First-principles data

We ran PBEsol+DMFT on Hf2VS2Se4 (P-3m1, no. 164) and found that its electronic specific heat coefficient Cel/T is 29.367 mJ/(mol K²).
We ran PBEsol+DMFT on Co4AgRu5 (P4/mmm, no. 123) (lattice fixed to that of Co4AgAl5) and found that its electronic specific heat coefficient Cel/T is 109.2 mJ/(mol K²).
We ran PBEsol+DMFT on PdPtH6 (R-3, no. 148) (ε_biax = -0.8% in the (10-10) plane) and found that its electronic specific heat coefficient Cel/T is 2.424 mJ/(mol K²).
When CaNi2Sb2O4Se2 (I4/mmm) (-1.2% uniaxial strain along [110]) is calculated with PBEsol+DMFT, the electronic specific heat coefficient Cel/T is 14.44 mJ/(mol K²).
When V3Mn4Si (Pmmm) is calculated with PBEsol+DMFT, the electronic specific heat coefficient Cel/T is 32.656 mJ/(mol K²).
When ScNiC2 (P4/nmm, no. 129) is calculated with PBEsol+DMFT, the electronic specific heat coefficient Cel/T is 4.632 mJ/(mol K²).
When the (0001) surface of Ba3CrN3 (P63/m) (8.1 Å film) is calculated with PBEsol+DMFT, the electronic specific heat coefficient Cel/T is 11.795 mJ/(mol K²).
We ran PBEsol+DMFT on CrPt5 (P4/mmm, no. 123) (ε_biax = -1% in the (001) plane) and found that its electronic specific heat coefficient Cel/T is 23.202 mJ/(mol K²).
When LaCo3Pd2 (Cmmm, no. 65) (-3% uniaxial strain parallel to [010]) is calculated with PBEsol+DMFT, the electronic specific heat coefficient Cel/T is 159.54 mJ/(mol K²).
When MoPt3 (P63/mmc, no. 194) is calculated with PBEsol+DMFT, the electronic specific heat coefficient Cel/T is 8.164 mJ/(mol K²).
When Ni2CuAl (Pmmm, no. 47) is calculated with PBEsol+DMFT, the electronic specific heat coefficient Cel/T is 4.296 mJ/(mol K²).
When Ru2Co3 (100) (C2/m, no. 12) (3.6 Å thick film) is calculated with PBEsol+DMFT, the electronic specific heat coefficient Cel/T is 170.95 mJ/(mol K²).
We ran PBEsol+DMFT on Mn3P (I-4) (-1.6% uniaxial strain along [001]) and found that its electronic specific heat coefficient Cel/T is 26.368 mJ/(mol K²). Measurements on unstrained Mn3P (I-4) find a Sommerfeld coefficient of 104 mJ/(mol K²).
We ran PBEsol+DMFT on Co6PtNi5 (Immm) and found that its electronic specific heat coefficient Cel/T is 283.9 mJ/(mol K²).
When TiNiGeSi (Pmn21, no. 31) is calculated with PBEsol+DMFT, the electronic specific heat coefficient Cel/T is 2.704 mJ/(mol K²).
We ran PBEsol+DMFT on BaPbHfNbO6 (P42/mmc, no. 131) and found that its electronic specific heat coefficient Cel/T is 11.80 mJ/(mol K²).
We ran PBEsol+DMFT on Ti3PbO (Cmcm, no. 63) (lattice fixed to that of Zr3PbO) and found that its electronic specific heat coefficient Cel/T is 24.445 mJ/(mol K²).
We ran PBEsol+DMFT on Ti2MnCdC (P4/mmm, no. 123) and found that its electronic specific heat coefficient Cel/T is 13.650 mJ/(mol K²).
We ran PBEsol+DMFT on TaV4W (F-43m, no. 216) and found that its electronic specific heat coefficient Cel/T is 4.314 mJ/(mol K²).
We ran PBEsol+DMFT on TiCo8 (I4/mmm, no. 139) and found that its electronic specific heat coefficient Cel/T is 117.18 mJ/(mol K²).
We ran PBEsol+DMFT on La4CuO7 (C2/m, no. 12) and found that its electronic specific heat coefficient Cel/T is 2.51 mJ/(mol K²).
When MgCoPb (P4/nmm) is calculated with PBEsol+DMFT, the electronic specific heat coefficient Cel/T is 8.352 mJ/(mol K²).
When gamma′-Ni3Ga is calculated with PBEsol+DMFT, the electronic specific heat coefficient Cel/T is 23.488 mJ/(mol K²). Measurements on it find a Sommerfeld coefficient of 24 mJ/(mol K²) (Cu3Au type).
When BaLaNi2As2 (P-3m1, no. 164) is calculated with PBEsol+DMFT, the electronic specific heat coefficient Cel/T is 7.182 mJ/(mol K²).
When V2Ni3 (001) (Cmcm, no. 63) (8.2 Å thick film) is calculated with PBEsol+DMFT, the electronic specific heat coefficient Cel/T is 29.035 mJ/(mol K²).
We ran PBEsol+DMFT on ScPdGa (P63/mmc, no. 194) and found that its electronic specific heat coefficient Cel/T is 3.153 mJ/(mol K²).
When TiCoSi (Pnma, no. 62) (-2% uniaxial strain parallel to [100]) is calculated with PBEsol+DMFT, the electronic specific heat coefficient Cel/T is 7.917 mJ/(mol K²).
When MnPt3 (P63/mmc, no. 194) (lattice fixed to that of MnFe3) is calculated with PBEsol+DMFT, the electronic specific heat coefficient Cel/T is 18.932 mJ/(mol K²).
When Pt7Ni5 (Pmm2, no. 25) (ε_biax = +2% in the (010) plane) is calculated with PBEsol+DMFT, the electronic specific heat coefficient Cel/T is 100.72 mJ/(mol K²).
When Sc3RhGa2 (110) (P4/mmm, no. 123) (4.6 Å thick film) is calculated with PBEsol+DMFT, the electronic specific heat coefficient Cel/T is 21.144 mJ/(mol K²).
When VPtGe (P21/m, no. 11) is calculated with PBEsol+DMFT, the electronic specific heat coefficient Cel/T is 4.731 mJ/(mol K²).
We ran PBEsol+DMFT on the (100) surface of ZrCoSi (P4/nmm) (13.0 Å film) and found that its electronic specific heat coefficient Cel/T is 5.406 mJ/(mol K²).